DFT results

MgSiN2 (Cm), on the lattice of MgGeN2 by r2SCAN -> mean nearest-neighbor separation 1.844 angstrom, mean Si-site bond distance (CN = 4) 1.826 angstrom
BiSAt (P21/m, no. 11) by r2SCAN+rVV10 -> occupied At 6p band centre relative to the VBM -1.44 eV
Ba4PtAs (I4/mcm, no. 140) by r2SCAN -> Fermi-level DOS including spin-orbit effects 0.49 per eV per atom
xenotime-type LuPO4, +1.5% uniaxial strain along [001] by r2SCAN -> lowest zone-center optical phonon frequency (negative if imaginary) 123.9 cm-1, lattice thermal conductivity at room temperature, averaged over x, y and z 13.13 W/(m·K), κph(300 K) perpendicular to the c axis 12.41 W/(m·K), lattice thermal conductivity parallel to c (300 K) 14.57 W/(m·K), Tr(κL)/3 at room temperature with zero isotopic mass variance 13.15 W/(m·K) [experiment: unstrained LuPO4 (I41/amd): thermal conductivity 11.97 W/(m K) (polycrystal, 98% dense, 293 K, from thermal diffusivity and specific heat)]
scheelite-type YVO4 (I41/a, no. 88), hole self-trapping by r2SCAN -> polaron stabilization energy 0.31 eV, energy level above the valence band maximum 1.10 eV, lattice deformation energy 0.79 eV, hopping activation energy Ea 0.05 eV
KCu4As2 (R-3m, no. 166) by r2SCAN -> shortest Cu–As bond length 2.42 angstrom, shortest K–As bond length 3.36 angstrom
MnTiWO6 (P-31c, no. 163) by HSE06 -> highest Mn on-site moment magnitude within atom-centered spheres 4.30 μ_B
SnGe2SiO8 (P2/m, no. 10) by MACE-MPA-0 (machine-learned potential) -> formation energy per atom -1.97 eV per atom
Sr3MnO5 (I4/mcm, no. 140) by r2SCAN+U -> effective mass of electrons 42.00 mₑ
Ca2ZnSb2 (Pnma, no. 62) by r2SCAN+rVV10 -> elastic tensor component C44 42.1 GPa, elastic tensor component C55 17.9 GPa, elastic tensor component C66 35.2 GPa
Ti8PtSn2 (C2/m) by r2SCAN -> net magnetization 0.00 μB per atom
Hf3AlB8 (P6/mmm, no. 191) by r2SCAN, for its lowest face -> γs 1.36 J/m2, Φ 4.68 eV
Nd2Zn15Ge2 (R-3m, no. 166) by r2SCAN -> ħω_p 4.05 eV, Fermi-surface rms average of vF 6.73 ×10⁵ m/s, λ × ρ0 22.1 ×10⁻¹⁶ Ω m², minimum unscreened plasma frequency 4.05 eV, maximum Drude plasma frequency 4.07 eV, ρ0λ along the best axis 21.9 ×10⁻¹⁶ Ω m²
half-Heusler ScAuSn (F-43m, no. 216) by HSE06 -> calculated electronic band gap 0.31 eV
YRuSb2 (P4/nmm, no. 129), Mössbauer hyperfine parameters of 121Sb by r2SCAN -> mean isomer shift δ with respect to InSb 0.14 mm/s
BaAu2InGe (P4/nmm) by r2SCAN -> shortest Au–Ge bond length 2.60 angstrom, shortest Au–In bond length 2.84 angstrom, shortest Ba–Au bond length 3.49 angstrom
Ba2HgGe (Fm-3m, no. 225) by r2SCAN -> Voigt-Reuss-Hill Poisson ratio ν_VRH 0.234, longitudinal sound velocity vl (polycrystalline) 2.958 km s⁻¹, vt (polycrystal) 1.742 km s⁻¹, Debye temperature from elastic constants 176.9 K
Cu2MgSiS4 (Pc, no. 7) by PET-OMat-S (machine-learned potential) -> compression modulus 73 GPa
Cu2ZrTeS2 (C2/m, no. 12) by r2SCAN -> E_hull 52 meV atom⁻¹, cohesive energy (E_coh) 4.50 eV per atom, theoretical density 5.00 g/cm3, ΔHf (incl. SOC) -0.883 eV per atom
Pt11Al5 (P2/m) by r2SCAN -> elastic tensor component C11 379 GPa, elastic tensor component C12 185 GPa, elastic tensor component C13 140 GPa, elastic tensor component C22 341 GPa, elastic tensor component C23 182 GPa, elastic tensor component C33 358 GPa
Zr2Rh3Pd3 (Pmmm), (112) surface by r2SCAN -> work function 4.57 eV
ScFe2C2 (Fddd, no. 70) by r2SCAN -> electric field gradient Vzz at Sc -4.93 ×10²¹ V/m², electric field gradient asymmetry η at the scandium nucleus 0.03, modulus of the scandium nuclear quadrupole coupling e²Qq/h 26.2 MHz, frequency of the uppermost Sc NQR line 5.61 MHz, electric field gradient Vzz at Fe 2.59 ×10²¹ V/m², electric field gradient asymmetry η at the iron nucleus 0.39
ZnSnSbAs (R3m, no. 160) by r2SCAN+rVV10 -> pressure derivative of the band gap -14.2 meV/GPa, calculated ∂Eg/∂(ln V) 0.73 eV, calculated volume deformation potential of the minimum direct band gap -4.10 eV, bulk modulus 51.8 GPa
BC2N (R3m, no. 160), carriers: holes by a thermal average over PBEsol's bands (fitted to HSE06's, with spin-orbit coupling) -> HSE06 hole conductivity mass m*_cond 0.455 mₑ